Simulation summary

Formula  Space group  System  Theory  Result  measured
TiNbC2  P4/mmm, no. 123  superlattice, 1/1 stacking  GGA-PBEsol  intrinsic resistivity at 300 K 16.0 micro-ohm cm  -
rock-salt MnN  Fm-3m, no. 225  -  GGA-PBE  average volume per atom 8.9 Å^3/atom  -
HgV2O6  C2/m, no. 12  -  r²SCAN+D4  average volume per atom 12.2 Å^3/atom  HgV2O6 (Pbca): volume = 11.81 Å³/atom (diffraction)
Na2Au  Cmcm, no. 63  -  r2SCAN meta-GGA  density 4.64 g/cm³; signed distance to the hull of all other phases (positive above) 183 meV/atom; cohesive energy per atom 1.96 eV/atom; electronic density of states at the Fermi level N(EF) 0.26 per eV per atom  -
K6Au3Bi  Fm-3m, no. 225  -  r2SCAN meta-GGA  average volume per atom 53.2 Å^3/atom  -
RbLuS2  R-3m, no. 166  -  r2SCAN meta-GGA  density 5.16 g/cm³; signed distance to the hull of all other phases (positive above) -197 meV/atom; cohesive energy per atom 4.85 eV/atom  -
NiAs-type NiBi  P63/mmc, no. 194  -  r2SCAN meta-GGA  total magnetic moment per atom 0.00 μB/atom  -
Cr3Si-type Ti3Pt  -  -  r2SCAN meta-GGA  density 8.82 g/cm³; signed distance to the hull of all other phases (positive above) -117 meV/atom; cohesive energy per atom 5.63 eV/atom; electronic density of states at the Fermi level N(EF) 0.71 per eV per atom  -
HfZr2C3  P-3m1, no. 164  -  GGA-PBE  average volume per atom 12.8 Å^3/atom  -
HfTiO4 (010) surface  P21212, no. 18  10.1 Å slab  RPBE  computed lowest direct bandgap 2.837 eV  -
Cs2PtC2  P-3m1, no. 164  start: HSE06  GW (G₀W₀@HSE06)  computed Eg 2.55 eV  -
CsLa2CuTeS3  Cmcm, no. 63  -  r2SCAN meta-GGA  total magnetic moment per atom 0.00 μB/atom  -